r²SCAN run on LaY₃O₆ in Ia-3, La(3d) photoemission peak, reference: fcc lanthanum, in space group 225 finished: initial-state term of the binding energy shift ΔE_B = -4.36 eV
r²SCAN run on SrV₃O₇ in Pnma, V(2p) photoemission peak, reference: vanadium, in space group 229 finished: initial-state term of the binding energy shift ΔE_B = 1.19 eV
r²SCAN run on Sr₃Cu₃(PO₄)₄ in P2₁/c, Cu(2p) photoemission peak, reference: copper, in space group 225 (remark: Divalent Cu's line probably comes out about 1.5 eV too low, so even the shift's sign may be wrong) finished: initial-state term of the binding energy shift ΔE_B = -0.65 eV
r²SCAN run on La2ZnO4 in C2/m, La 3d core level, reference: fcc lanthanum, in space group 225 finished: initial-state term of the binding energy shift ΔE_B = -3.80 eV